Simulation summary

[PBEsol] CaO: volume = 13.6 Å³/atom; vs experiment: volume 13.94 Å³/atom (298 K, diffraction)